Calculated properties

As measured, BeO (wurtzite, P63mc) has a band gap of 10.6 eV. When BeO [F-43m, cubic] (non-spin-polarized) is calculated with DFT (r2SCAN), the calculated VBM–CBM gap is 7.79 eV.
When MgMnCr4Se8 [F-43m] (at 300 K) is calculated with DFT (r2SCAN), the median phonon mean free path for heat conduction is 110 nm, the median speed of heat-carrying phonons is 2.4 km s⁻¹ and the median τ_ph (heat carriers) is 45 ps.
When Sc3TiO6 [R-3, rhombohedral] is calculated with DFT (r2SCAN) (remark: the magnetic order is undecided), the magnetic moment is 0.10 μB/atom.
We ran r2SCAN+rVV10 on Sr3(BO3)2 (01-12) [R-3c, rhombohedral] and found that its surface energy per unit area is 0.95 J m⁻².
When AgInGeSe4 [I-4, tetragonal] is calculated with DFT (r2SCAN) (remark: signs depend on the cell's orientation), the second-order NLO tensor element d14 is -42.4 pm/V and the second-order NLO tensor element d31 is 21.2 pm/V.
We ran r2SCAN with HSE06 band edges on a missing sulfur atom in KS2O3 [Cc, monoclinic] (Wyckoff site 4a, (x, y, z) = (0.38, 0.14, 0.84), atomic chemical potentials minimizing the defect formation energy) (remark: further charges may be stable) and found that its formation energy (E_F = E_g/2) is 0.52 eV.
When Y2IrO6 [P21/c, monoclinic] is calculated with DFT (r2SCAN), the maximum local magnetic moment is 1.13 Bohr magnetons, the μ_0M is 0.00 T and the ferromagnetic stabilization energy relative to the lowest competing magnetic order is -30 meV per magnetic atom.
When Mg2NiO3 (1 0 -1) [C2/m, monoclinic] (terminated by Mg2NiO3 over Mg2NiO3) is calculated with r2SCAN+U, the filled surface-state position with respect to the VB maximum is 0.18 eV, the lowest empty surface level below the bottom of the conduction band is 0.73 eV and the mean tensile surface stress (τ_11 + τ_22)/2 is 3.5 N/m.
We ran DFT (r2SCAN) on Rh4Pd2Sn2B [I4/mmm] and found that its real part of the dielectric function at 633 nm is -6.5 and its imaginary relative permittivity (2nk) at 633 nm is 25.
When damiaoite (PtIn2) (uniaxial strain ε = +2.25% along [110]) is calculated with hybrid DFT (HSE06), the electronic density of states near the Fermi level (within about 0.2 eV) is 0.333 states/eV per atom, the mean Fermi velocity ⟨v_F⟩ is 13.03 10⁵ m/s, the elastic strain energy is 4.076 meV per atom and the uniaxial tensile stress (negative in compression) is 2.578 GPa.
We ran r2SCAN+U on Sr2LaPuO6 [P21/c, monoclinic] and found that its Bader volume averaged over Sr sites is 17.3 Å³, its Bader volume averaged over La sites is 18.5 Å³, its Bader volume averaged over Pu sites is 14.7 Å³ and its Bader volume averaged over O sites is 15.7 Å³.
We ran r2SCAN+rVV10 with HSE06 band edges on Ca3SnO(110) covered by β-W(110) (remark: this method failed a lab check: a barrier's change between two metals on one substrate) and found that its electron Schottky barrier is 0.34 eV and its hole Schottky barrier is -0.10 eV.